Computed values

| Formula | Symmetry | System | Theory | Result | expt. |
|---|---|---|---|---|---|
| C₁₄H₈CuN₈ | Cc | - | r2SCAN+rVV10 | pressure derivative of the band gap 16.5 meV/GPa; calculated dE_g/d ln V -0.25 eV; calculated V(∂Eg^dir/∂V) -0.32 eV; bulk modulus B 14.9 GPa | - |
| BaPd4Ga6 | P-6m2 | - | r2SCAN | bulk modulus B0 102 GPa | - |
| SeO₂ | Pmc2₁ | +2% biaxial strain in the (010) plane | r2SCAN+D3(BJ) | cell volume per atom 14 Å3/atom | unstrained SeO2 (P42/mbc): volume 14.65 Å³/atom (173 K, diffraction) |
| TaW5 | Cmmm | - | SevenNet-l3i5 (machine-learned potential) | arithmetic mean of the Voigt and Reuss shear moduli 81.17 GPa; isotropic Young's modulus in the Voigt–Reuss–Hill (VRH) scheme 223.4 GPa; Hill-averaged Poisson ratio 0.376; isotropic aggregate VP 4.692 km/s; transverse sound velocity vt of the polycrystalline aggregate 2.090 km/s; elastic-constant Debye temperature TD 276.4 K | - |
| Bi₂MnScO₆ | C2/c | - | r2SCAN+U | conduction-band density-of-states effective mass 9.3 mₑ; effective density of states for electrons at T = 300 K 7.1e+20 cm⁻³; separation between the lowest conduction band and the next one of the same spin 0.02 eV; effective mass of holes 7.8 mₑ; hole DOS effective mass 9.3 mₑ; hole effective density of states (Nv) at 300 K 7.1e+20 cm⁻³ | - |
| AlHfBO₅ | P2₁/c | - | r2SCAN | ρ 6.11 g/cm3; formation energy ΔEcp relative to the most competing phases 56 meV per atom; cohesive energy (E_coh) 7.01 eV atom⁻¹ | - |
| Hg3ZnSTe3 | R3m | - | r2SCAN+D4 | cell volume per atom 31 Å3/atom | - |
| NiRh₃Pt₄ | I4/mmm | - | r2SCAN | interband part of Im ε(ω) at a photon energy of 0.5 eV 180; interband part of Im ε(ω) at a photon energy of 0.75 eV 90; interband part of Im ε(ω) at a photon energy of 1 eV 57; interband part of Im ε(ω) at a photon energy of 1.25 eV 45; interband part of Im ε(ω) at a photon energy of 1.5 eV 39; interband part of Im ε(ω) at a photon energy of 2 eV 27 | - |